Simulation summary

According to PET-OMAD-S (machine-learned potential), rhombohedral ordered InP0.75As0.25 (R3m, #160) has a minimum optical phonon frequency ω_min at the Γ point (imaginary modes negative) of 38.99 cm⁻¹, a directionally averaged linear coefficient of thermal expansion (CTE) at room temperature of 4.553 10⁻⁶/K, a mean Gruneisen parameter ⟨γ⟩ (300 K) of 0.584, a molar heat capacity at constant pressure and 300 K of 45.96 J/(mol K) and an entropy (298.15 K) of 67.28 J/(mol K).
According to a learned potential, quasi-harmonic to first order, at constant pressure, on a structure that the potential relaxed and DFT didn't, calcite-type FeBO3 has a heat capacity at constant pressure at 300 K by a learned potential of 77.5 J/(mol K).
According to DFT (PBEsol), SrAl4 (I4/mmm) has a minimum optical phonon frequency ω_min at the Γ point (imaginary modes negative) of 67.89 cm⁻¹, a directionally averaged linear coefficient of thermal expansion (CTE) at room temperature of 15.12 10⁻⁶/K, a mean Gruneisen parameter ⟨γ⟩ (300 K) of 1.478, a molar heat capacity at constant pressure and 300 K of 117.10 J/(mol K) and an entropy (298.15 K) of 151.30 J/(mol K).
At the PBEsol, quasi-harmonic to first order, at constant pressure level, Ta2WB2 (P4/mbm) shows a C_p at room temperature (PBEsol) of 100.5 J/(mol K).
At the DFT (PBEsol) level, rock-salt AgBr shows a directionally averaged linear coefficient of thermal expansion (CTE) at room temperature of 28.15 10⁻⁶/K, a mean Gruneisen parameter ⟨γ⟩ (300 K) of 2.481, a molar heat capacity at constant pressure and 300 K of 52.30 J/(mol K) and an entropy (298.15 K) of 103.56 J/(mol K). Measurements on AgBr (Fm-3m) find a linear thermal expansion coefficient of 34.8 10⁻⁶/K, a Grüneisen parameter of 2.28 (derived from expansion, compressibility and heat capacity), a heat capacity of 52.38 J/(mol K) (298 K) and a standard entropy of 107.1 J/(mol K) (298.15 K, evaluated compilation).
At the DFT (PBEsol) level, AgAlO2 (P63/mmc) shows an entropy (298.15 K) of 71.92 J/(mol K).
According to DFT (PBEsol), cubic Mg2Sn (at 1.5 GPa) has a minimum optical phonon frequency ω_min at the Γ point (imaginary modes negative) of 202.1 cm⁻¹, a directionally averaged linear coefficient of thermal expansion (CTE) at room temperature of 13.91 10⁻⁶/K, a mean Gruneisen parameter ⟨γ⟩ (300 K) of 1.333, a molar heat capacity at constant pressure and 300 K of 71.67 J/(mol K) and an entropy (298.15 K) of 99.99 J/(mol K). In experiments on Mg2Sn (Fm-3m) at ambient pressure, the linear thermal expansion coefficient is 15 10⁻⁶/K (293 K), the Grüneisen parameter is 1.27 (high-temperature value, thermal expansion), the heat capacity is 72.5 J/(mol K) (300 K) and the standard entropy is 101.5 J/(mol K) (298 K).
According to DFT (PBEsol), D022 NbAl3 has a directionally averaged linear coefficient of thermal expansion (CTE) at room temperature of 8.694 10⁻⁶/K, a mean Gruneisen parameter ⟨γ⟩ (300 K) of 1.505, a molar heat capacity at constant pressure and 300 K of 88.44 J/(mol K) and an entropy (298.15 K) of 88.84 J/(mol K).
At the PET-MAD, harmonic (on a structure that the potential relaxed and DFT didn't) level, Cs3KZnSe3 (P31c) shows an ω_upper/ω_lower of the lowest phonon gap (MLIP, 1 if none) of 1.34, an E_ZP (ML potential) of 16.8 meV atom⁻¹, a vibrational entropy at 298 K from a machine-learning potential of 407.2 J/(mol K) and a harmonic vibrational heat capacity at T = 298 K using a machine-learning force field (MLFF) of 195.2 J/(mol K).
At the DFT-LDA level, AlH3 (R-3c) (at 6 GPa) shows a minimum optical phonon frequency ω_min at the Γ point (imaginary modes negative) of 285.6 cm⁻¹, a directionally averaged linear coefficient of thermal expansion (CTE) at room temperature of 4.874 10⁻⁶/K, an in-plane (⊥ c) coefficient of linear thermal expansion at room temperature of 5.134 10⁻⁶/K, a c-axis coefficient of thermal expansion (CTE) at room temperature of 4.353 10⁻⁶/K, a mean Gruneisen parameter ⟨γ⟩ (300 K) of 0.452 and a molar heat capacity at constant pressure and 300 K of 37.276 J/(mol K). Experiment gives AlH3 (R-3c) at ambient pressure a heat capacity of 41.16 J/(mol K) (298.15 K, low-temperature calorimetry).
At the DFT (PBEsol) level, cubic ordered Rb0.25K0.75Br (Pm-3m, #221) shows a directionally averaged linear coefficient of thermal expansion (CTE) at room temperature of 40.04 10⁻⁶/K, a mean Gruneisen parameter ⟨γ⟩ (300 K) of 1.620, a molar heat capacity at constant pressure and 300 K of 52.04 J/(mol K) and an entropy (298.15 K) of 99.96 J/(mol K).
At the PBEsol+DMFT at 600 K, paramagnetic level, orthorhombic SrRuO3 (Imma, #74) (double counting: following, kelvin: 600) shows a DMFT gap in the paramagnetic phase of 0.0 eV, a DMFT mass enhancement of 2.6, a γ_DMFT per f.u. of 37.4 mJ/(mol K²), a largest screened local moment along one axis from paramagnetic DMFT of 1.2 μB and a largest DMFT instantaneous local moment m_inst along the spin quantisation axis of 1.85 μB. When SrRuO3 (Pnma) is measured, the band gap is 0 eV (a metal, no gap) and the Sommerfeld coefficient is 33 mJ/(mol K²).
According to PET-OMAD-S (machine-learned potential), CsCl-type RhIn (Pm-3m) has a directionally averaged linear coefficient of thermal expansion (CTE) at room temperature of 12.29 10⁻⁶/K, a mean Gruneisen parameter ⟨γ⟩ (300 K) of 2.361, a molar heat capacity at constant pressure and 300 K of 49.24 J/(mol K) and an entropy (298.15 K) of 73.96 J/(mol K).
According to PBEsol, quasi-harmonic to first order, at constant pressure, with the electrons' part, if any, hexagonal BaC6 (P6/mmm, #191) has a C_p at room temperature (PBEsol) of 83.3 J/(mol K).
At the PET-OMAD-S (machine-learned potential) level, cubic ordered InP0.75Sb0.25 (P-43m, #215) shows a minimum optical phonon frequency ω_min at the Γ point (imaginary modes negative) of 54.12 cm⁻¹, a directionally averaged linear coefficient of thermal expansion (CTE) at room temperature of 6.468 10⁻⁶/K, a mean Gruneisen parameter ⟨γ⟩ (300 K) of 0.794, a molar heat capacity at constant pressure and 300 K of 46.44 J/(mol K) and an entropy (298.15 K) of 70.64 J/(mol K).
At the PBEsol, harmonic level, tetragonal KRh2B2 (I4/mmm, #139) (element: K) shows a PBEsol first phonon gap edge ratio (upper/lower, 1 if gapless) of 1.49, an E_ZPE from PBEsol phonons of 56.2 meV atom⁻¹, a PBEsol vibrational entropy S_vib at 298 K of 127.5 J/(mol K), an average K vibrational frequency (PBEsol) of 106 cm⁻¹ and a PBEsol average force constant of potassium of 27 N/m.
At the DFT (PBEsol) level, trigonal ordered Mg0.5Zn0.5Te (P3m1, #156) shows a minimum optical phonon frequency ω_min at the Γ point (imaginary modes negative) of 36.59 cm⁻¹, a directionally averaged linear coefficient of thermal expansion (CTE) at room temperature of 5.807 10⁻⁶/K, an in-plane (⊥ c) coefficient of linear thermal expansion at room temperature of 7.780 10⁻⁶/K, a c-axis coefficient of thermal expansion (CTE) at room temperature of 1.860 10⁻⁶/K, a mean Gruneisen parameter ⟨γ⟩ (300 K) of 0.566 and a molar heat capacity at constant pressure and 300 K of 47.64 J/(mol K).
At the PBEsol, quasi-harmonic to first order, at constant pressure, with the electrons' part, if any level, tetragonal TmB2C2 (P4/mbm, #127) shows a C_p at room temperature (PBEsol) of 72.5 J/(mol K).
At the PBEsol, quasi-harmonic to first order, at constant pressure, with the electrons' part, if any level, orthorhombic NbPdPt (Imm2, #44) shows a C_p at room temperature (PBEsol) of 74.1 J/(mol K).
At the r2SCAN, harmonic level, griceite (LiF) shows an ω_upper/ω_lower of the lowest phonon gap (r2SCAN, 1 if none) of 1, a DFT-r2SCAN zero point energy of 62.5 meV atom⁻¹, a r2SCAN phonon entropy S_ph(298 K) of 34.2 J/(mol K) and a harmonic vibrational heat capacity at 298 K calculated with r2SCAN of 39.8 J/(mol K). Measurements on LiF (Fm-3m) find a standard entropy of 35.7 J/(mol K) (298 K) and a heat capacity of 41.6 J/(mol K) (298.15 K, evaluated compilation).
At the PET-MAD, harmonic (on a structure that the potential relaxed and DFT didn't) level, triclinic GeBr5Cl (P1, #1) (element: Cl) shows an ω_upper/ω_lower of the lowest phonon gap (MLIP, 1 if none) of 1.17, an E_ZP (ML potential) of 22.0 meV atom⁻¹, a vibrational entropy at 298 K from a machine-learning potential of 359.1 J/(mol K), a harmonic vibrational heat capacity at T = 298 K using a machine-learning force field (MLFF) of 166.6 J/(mol K) and a centroid of the Cl partial VDOS from a machine-learned force field (MLFF) of 141 cm⁻¹.
According to PET-OMAD-S (machine-learned potential), cubic ordered Al0.25In0.75P (P-43m, #215) has a directionally averaged linear coefficient of thermal expansion (CTE) at room temperature of 3.700 10⁻⁶/K, a mean Gruneisen parameter ⟨γ⟩ (300 K) of 0.499, a molar heat capacity at constant pressure and 300 K of 44.48 J/(mol K) and an entropy (298.15 K) of 59.60 J/(mol K).
At the a learned potential, harmonic, on a structure that the potential relaxed and DFT didn't level, NaIr2Si2 (I4/mmm) shows an ω_upper/ω_lower of the lowest phonon gap (MLIP, 1 if none) of 1.06, an E_ZP (ML potential) of 44.3 meV atom⁻¹ and a vibrational entropy at 298 K from a machine-learning potential of 134.0 J/(mol K).
According to a learned potential, quasi-harmonic to first order, at constant pressure, on a structure that the potential relaxed and DFT didn't, trigonal NaBaLaCl6 (P3, #143) has a heat capacity at constant pressure at 300 K by a learned potential of 222.3 J/(mol K).